DFT results

Within r²SCAN, trigonal Fe3Li2Na3O15Ti2Zr2 in P3 is found to have a volume of 11.3 Å³ per atom.
La2Mn2O3Te2 in I4/mmm (-1.6% biaxial strain in the (100) plane) was studied in HSE06, where its volume equals 19.7 Å³ per atom.
monoclinic Cu3Ga2O6Sc in C2/m was studied in r²SCAN, where its volume equals 11.6 Å³ per atom.
cubic cadmium oxide (CdO) in F-43m was studied in revTPSS, where its volume equals 16.7 Å³ per atom. Experiment gives CdO (Fm-3m) a volume of 12.94 Å³/atom (diffraction).
Within r²SCAN, orthorhombic Al2Ba2GeSiZn4 in Amm2 (-0.75% uniaxial deformation along [001]) is found to have a volume of 21.7 Å³ per atom.
rhombohedral Al7S10 in R32 was studied in r²SCAN, where its volume equals 22.7 Å³ per atom.
trigonal Cl12MnV5 in P-3m1 was studied in r2SCAN+U+rVV10, where its volume equals 21.9 Å³ per atom.
Within vdW-DF-cx, tetragonal I4OW in I4/m is found to have a volume of 29.1 Å³ per atom.
Within rev-vdW-DF2, monoclinic Hf2Se8TiZr in C2/m is found to have a volume of 24.9 Å³ per atom.
monoclinic Ni2O5Sn in C2/m was studied in r2SCAN+U+rVV10, where its volume equals 11.3 Å³ per atom.
Rb2MgGeTe4 in I-42m was studied in r2SCAN+rVV10, where its volume equals 34.6 Å³ per atom.
Within r²SCAN, SrNdCuS3 in Pnma is found to have a volume of 23.0 Å³ per atom.
monoclinic CdP2Zn2 in C2/m was studied in PET-OMat-S (machine-learned potential), where its volume equals 18.7 Å³ per atom.
Within r²SCAN, cubic GaMn2Ta in Fm-3m is found to have a volume of 14.5 Å³ per atom.
Within HSE06, monoclinic AsLa3PSe in C2/c is found to have a volume of 28.3 Å³ per atom.
trigonal CGaTaTi in P-3m1 (+1.5% (0001) biaxial strain) was studied in GGA-PBEsol, where its volume equals 13.9 Å³ per atom.
Within r²SCAN, Pd5B2 in C2/c is found to have a volume of 12.4 Å³ per atom. Experimentally, it has a volume of 12.29 Å³/atom (diffraction).
hexagonal Fe3Ta4 in P6/mmm was studied in r²SCAN, where its volume equals 15.0 Å³ per atom.
Within r2SCAN+U+rVV10, monoclinic Br2CoF2Rb2 in C2/m is found to have a volume of 24.1 Å³ per atom.
Within GGA-PBEsol, tetragonal LiMg2Y in P4/mmm (superlattice with a 2 + 2 repeat) is found to have a volume of 23.8 Å³ per atom.
BaFe2Se3 in Pnma was studied in PBE0, where its volume equals 26.0 Å³ per atom. In experiments on it, the volume is 25.21 Å³/atom (300 K, diffraction).
monoclinic AgCu2Ru in P2/m (+3.6% (001) biaxial strain) was studied in GGA-PBEsol, where its volume equals 13.9 Å³ per atom.
Within r2SCAN+rVV10, BiGa2O5 in C2/c is found to have a volume of 11.6 Å³ per atom.
tetragonal Al2Cu4La in I4/mmm was studied in r²SCAN, where its volume equals 15.7 Å³ per atom.